Simulation summary

Crystal; Space group; Functional; Remark; Minimum Γ-point optical mode frequency with the HSE06 hybrid functional (imaginary modes negative) [1/cm]; HSE06 hybrid-functional frequency of the top Gamma-point mode excluding the LO shift [1/cm]; Phonon ω_min over cell-doubling q (HSE06, < 0 if imaginary) [1/cm]; HSE06 most negative phonon frequency (0 if no imaginary modes) [1/cm]; Maximum phonon frequency (HSE06) [1/cm]; First moment of the normalized HSE06 phonon DOS [1/cm]; experiment
MoSeS; Pnma; harmonic phonons in HSE06+D3 (as a correction to r2SCAN+rVV10's); relaxed again to a volume 9% smaller than its try's; 37; 467; 25; 0; 467; 267; MoSeS (P3m1): highest zone-centre phonon 442 cm⁻¹ (film, 1 layer, 10 K, Raman)